CaVRh2 (P4/mmm) / r2SCAN meta-GGA / Curie point temperature 141 K / mean-field ordering temperature 156 K / TCW 156 K / energy span of the magnon dispersion 147 meV
cubic C1 Ga2 Sc6 (No. 225) / r2SCAN meta-GGA / Curie point temperature 48 K / mean-field ordering temperature 62 K / TCW 59 K / energy span of the magnon dispersion 310 meV
rhombohedral As1 Ca1 Cl1 Eu1 (No. 160) / r2SCAN+U / Curie point temperature 2.6 K / mean-field ordering temperature 4.9 K / TCW 4.9 K / energy span of the magnon dispersion 0.57 meV / exchange stiffness parameter 0.01 pJ/m
La2ScSn2 (P4/mbm) / r2SCAN meta-GGA / Curie point temperature 38 K / mean-field ordering temperature 45 K / TCW 45 K / energy span of the magnon dispersion 57 meV
monoclinic Cr1 K3 Sc2 Se6 (No. 12) / r2SCAN+rVV10 / Curie point temperature 8.0 K / mean-field ordering temperature 16 K / TCW 16 K / energy span of the magnon dispersion 4.3 meV
haydeeite (Cu₃Mg(OH)₆Cl₂) / r2SCAN+U+rVV10 / Curie point temperature 6.7 K / mean-field ordering temperature 22 K / TCW 22 K / energy span of the magnon dispersion 20 meV / stiffness constant D in the magnon dispersion E = Dq² 5.3 meV Å² / exchange stiffness parameter 0.03 pJ/m; vs experiment: Curie temperature = 4.2 K, Curie-Weiss temperature = 20.6 K (haydeeite, single crystal, x about 1 in Cu(4-x)Mgx(OH)6Cl2, Curie-Weiss susceptibility)
tetragonal Ba4 O10 Ru3 (No. 139) / r2SCAN meta-GGA / Curie point temperature 301 K / mean-field ordering temperature 638 K / TCW 638 K / energy span of the magnon dispersion 487 meV
Hg2IrF8 (C2/m) / r2SCAN meta-GGA / Curie point temperature 2.2 K / mean-field ordering temperature 3.6 K / TCW 3.6 K / energy span of the magnon dispersion 3.8 meV / stiffness constant D in the magnon dispersion E = Dq² 6.6 meV Å² / exchange stiffness parameter 0.02 pJ/m
VRuGe (P-3m1) / r2SCAN meta-GGA / Curie point temperature 613 K / mean-field ordering temperature 893 K / TCW -511 K / energy span of the magnon dispersion 584 meV
tetragonal Cl4 Co1 Cu1 Tl1 (No. 82) / r2SCAN+U+rVV10 / Curie point temperature 4.5 K / mean-field ordering temperature 5.9 K / TCW 5.9 K / energy span of the magnon dispersion 2.2 meV / stiffness constant D in the magnon dispersion E = Dq² 6.3 meV Å² / exchange stiffness parameter 0.04 pJ/m
rhombohedral La1 Mg2 Ni9 (No. 166) / r2SCAN meta-GGA / Curie point temperature 215 K / mean-field ordering temperature 270 K / TCW 269 K / energy span of the magnon dispersion 561 meV
tetragonal Co2 Ir1 V1 (No. 123) / r2SCAN meta-GGA / Curie point temperature 723 K / mean-field ordering temperature 905 K / TCW -802 K / energy span of the magnon dispersion 768 meV
rhombohedral F6 Fe1 Rh1 (No. 148) / r2SCAN+U / Curie point temperature 25 K / mean-field ordering temperature 29 K / TCW 29 K / energy span of the magnon dispersion 4.4 meV / stiffness constant D in the magnon dispersion E = Dq² 17 meV Å² / exchange stiffness parameter 0.35 pJ/m
tetragonal Mn1 O6 Ru1 Sn1 (No. 102) / r2SCAN meta-GGA / Curie point temperature 238 K / TCW -396 K
MnReF6 (R-3) / r2SCAN+U / Curie point temperature 106 K / mean-field ordering temperature 147 K / TCW -135 K / energy span of the magnon dispersion 26 meV / stiffness constant D in the magnon dispersion E = Dq² 183 meV Å² / exchange stiffness parameter 1.3 pJ/m
SrCaF5 (P4/mmm) / r2SCAN meta-GGA / Curie point temperature 64 K / mean-field ordering temperature 87 K / TCW 87 K / energy span of the magnon dispersion 80 meV
trigonal Al1 Ca1 O6 Os1 (No. 163) / r2SCAN meta-GGA / Curie point temperature 75 K / mean-field ordering temperature 123 K / TCW 123 K / energy span of the magnon dispersion 98 meV / stiffness constant D in the magnon dispersion E = Dq² 151 meV Å² / exchange stiffness parameter 0.56 pJ/m
MnPaSi2O8 (I-4m2) / r2SCAN meta-GGA / Curie point temperature 81 K / mean-field ordering temperature 121 K / TCW 121 K / energy span of the magnon dispersion 30 meV
monoclinic Ca4 F3 Mg4 O17 P4 (No. 5) / r2SCAN meta-GGA / Curie point temperature 0.44 K / mean-field ordering temperature 0.88 K / TCW 0.88 K / energy span of the magnon dispersion 0.91 meV / stiffness constant D in the magnon dispersion E = Dq² 2.1 meV Å² / exchange stiffness parameter 0.00 pJ/m
rhombohedral Cr3 Mg2 S8 Ti1 (No. 166) / r2SCAN meta-GGA / Curie point temperature 110 K / mean-field ordering temperature 182 K / TCW 164 K / energy span of the magnon dispersion 93 meV / stiffness constant D in the magnon dispersion E = Dq² 63 meV Å² / exchange stiffness parameter 0.94 pJ/m
tetragonal Fe2 Hf3 Pd1 (No. 123) / r2SCAN meta-GGA / Curie point temperature 578 K / mean-field ordering temperature 726 K / TCW 726 K
rhombohedral As1 F12 Rb6 (No. 148) / r2SCAN meta-GGA / Curie point temperature 28 K / mean-field ordering temperature 46 K / TCW 46 K / energy span of the magnon dispersion 239 meV
PdPt2Ag (R-3m) / r2SCAN meta-GGA / Curie point temperature 241 K / mean-field ordering temperature 356 K / TCW 356 K / energy span of the magnon dispersion 444 meV
triclinic C₁₆H₂₄Cu₃N₂O₂₂ (No. 2) / r2SCAN+rVV10 / Curie point temperature 0.34 K / mean-field ordering temperature 2.1 K / TCW -1.5 K / energy span of the magnon dispersion 1.1 meV
rhombohedral Cr1 O24 P6 V3 (No. 146) / r2SCAN+U / Curie point temperature 7.9 K / mean-field ordering temperature 10 K / TCW 10 K / energy span of the magnon dispersion 2.3 meV
NbP3O9 (Cc) / r2SCAN meta-GGA / Curie point temperature 6.7 K / mean-field ordering temperature 11 K / TCW 11 K / energy span of the magnon dispersion 5.8 meV / stiffness constant D in the magnon dispersion E = Dq² 11 meV Å² / exchange stiffness parameter 0.05 pJ/m
monoclinic Ir1 O6 Rb5 (No. 12) / r2SCAN meta-GGA / Curie point temperature 78 K / mean-field ordering temperature 105 K / TCW 105 K / energy span of the magnon dispersion 53 meV
triclinic Co2 F5 (No. 2) / r2SCAN+U / Curie point temperature 116 K / mean-field ordering temperature 191 K / TCW -204 K / energy span of the magnon dispersion 35 meV / stiffness constant D in the magnon dispersion E = Dq² 285 meV Å² / exchange stiffness parameter 1.4 pJ/m
monoclinic F4 Li1 Ni1 (No. 14) / r2SCAN+U / Curie point temperature 43 K / mean-field ordering temperature 70 K / TCW 70 K / energy span of the magnon dispersion 60 meV / stiffness constant D in the magnon dispersion E = Dq² 51 meV Å² / exchange stiffness parameter 0.33 pJ/m
orthorhombic Mg1 Ni1 O4 Rh1 (No. 74) / r2SCAN meta-GGA / Curie point temperature 185 K / mean-field ordering temperature 256 K / TCW -66 K / energy span of the magnon dispersion 358 meV
Ca2MnRhO6 (C2/m) / r2SCAN meta-GGA / Curie point temperature 158 K / mean-field ordering temperature 181 K / TCW 181 K / energy span of the magnon dispersion 34 meV
triclinic Cu1 P2 S6 V1 (No. 1) / r2SCAN+rVV10 / Curie point temperature 18 K / mean-field ordering temperature 26 K / TCW 26 K / energy span of the magnon dispersion 12 meV / stiffness constant D in the magnon dispersion E = Dq² 34 meV Å² / exchange stiffness parameter 0.14 pJ/m